RhCo in Pm-3m by GGA-PBEsol → DOS within ~0.2 eV of E_F 1.525 states/eV per atom, Fermi velocity averaged over the Fermi surface 2.969 10⁵ m/s, spin polarisation near the Fermi level -73.11 %, maximum local spin moment 2.148 Bohr magnetons
La2PtSi3 in Fmmm by r²SCAN → density 7.00 g/cm³, decomposition energy (negative if stable) -72 meV per atom, cohesive energy of the solid 5.69 eV per atom, total DOS at the Fermi energy 0.62 per eV per atom
Zr5Sn3O in P63/mcm by r²SCAN → total magnetic moment per atom 0.0 μB per atom
chalcopyrite zinc germanium diphosphide in I-42d by r²SCAN (remark: doubtful: it includes the strain energy of another functional's geometry) → E_form -0.3 eV per atom; vs observed: formation enthalpy = -96.7 kJ/mol
gallium(II) oxide in P63/mmc by HSE → theoretical E_g 2.3 eV
Sr4Lu6O13 in P21/m, compare: mixture by LDA against the same mixture → formation energy with respect to competing phases (LDA) 24 meV per atom
MgZn in Fd-3m by r²SCAN → density 4.33 g/cm³, cohesive energy of the solid 1.55 eV per atom, total DOS at the Fermi energy 0.307 per eV per atom
Rb8As2Te9 in P-1 by r²SCAN+rVV10 → volume per atom 38 Å3/atom
HfTa2Os2 in I4/mmm by r²SCAN → total magnetic moment per atom 0.0 μB per atom
TbPt2Al in R-3m by GGA-PBE → density 13.13 g/cm³, decomposition energy (negative if stable) -2 meV per atom, total DOS at the Fermi energy 0.32 per eV per atom
phosphoryl nitride in C2/c by r²SCAN → theoretical E_g^dir 5.23 eV
HfNbC2 in P-3m1, cell parameters taken from TaNbC2 by GGA-PBEsol → DOS within ~0.2 eV of E_F 0.325 states/eV per atom, Fermi velocity averaged over the Fermi surface 5.352 10⁵ m/s, orientationally averaged unscreened plasma frequency 4.789 eV, intraband plasma energy for polarisation parallel to the basal plane 5.008 eV, ħω_p,c 4.316 eV, bulk resistivity × MFP, directional mean 12.28 10⁻¹⁶ Ω m²
LiBi3O4I2 in Cmcm by HSE → theoretical E_g^dir 3.23 eV
NaLaZn2Sn2 in P63/mmc, spin polarisation off by r²SCAN → E_form -0.4 eV per atom
rock-salt lead monoselenide by HSE → theoretical minimum direct band gap 0.665 eV; vs observed: smallest direct gap = 0.29 eV (rocksalt, 300 K, direct)
3C-carborundum in F-43m, at 5 gigapascals by GGA-PBEsol → electron effective mass m* 0.29 m₀; vs observed: SiC (zincblende, F-43m) at ambient pressure: electron mass = 0.31 m_e
rock-salt stannous telluride in Fm-3m by rev-vdW-DF2 → E_form -0.3 eV per atom; vs observed: formation enthalpy = -61.1 kJ/mol (cubic)
Ca2NI in P63/mmc by r²SCAN+rVV10 → volume per atom 22 Å3/atom
NbRu2Al in P4/mmm by GGA-PBEsol → electron-phonon resistivity at 300 K 13 micro-ohm cm
CsKH2F4 in I422 by SCAN → volume per atom 16 Å3/atom
ottemannite Sn2S3 in Pnma, start: r²SCAN by GW (G0W0@r²SCAN) → theoretical E_g 1.5 eV; vs observed: band gap = 1.1 eV
Ca3Cu2Si2 in Imm2 by r²SCAN → theoretical E_g 0.0 eV
sodium zinc antimonide in P4/nmm, biaxially strained by +2% in the (001) plane, cell otherwise fixed by PW91 → DOS within ~0.2 eV of E_F 0.131 states/eV per atom
Ac2HgCdGa6 in P-4m2 by GGA-PBEsol → volume per atom 22 Å3/atom
InTeI in Pca21 by a calculation of effective masses (r²SCAN on HSE06+D3's structure, without spin-orbit coupling) → mean hole effective mass m_h* 1.77 m₀, electron effective mass for density of states calculations 1.23 m₀, lightest principal electron mass 0.53 m₀, electron effective mass in the heaviest direction 0.71 m₀, energy of the next band above the CBM at the same k-point, relative to the CBM 0.15 eV, density of states effective mass of holes m_dh 3.32 m₀
Pb6PtI14 in P-1 by HSE → theoretical E_g 2.2 eV
perovskite-type LaRh3B by GGA-PBEsol → volume per atom 15 Å3/atom; vs observed: volume = 15.27 Å³/atom (diffraction)
CuAl(SO4)2 in C2/m by r²SCAN → density 3.13 g/cm³, decomposition energy (negative if stable) 44 meV per atom, cohesive energy of the solid 4.70 eV per atom
NH4H2PO2 in Cmme by HSE → theoretical E_g^dir 6.72 eV
calcite LuBO3 in R-3c by HSE06@PBE → theoretical E_g 7.1 eV
Ba2MoO4 in Immm by r²SCAN+U → density 6.52 g/cm³, decomposition energy (negative if stable) 6 meV per atom, total DOS at the Fermi energy 0.11 per eV per atom
ReOs in Pmma by r²SCAN → volume per atom 14 Å3/atom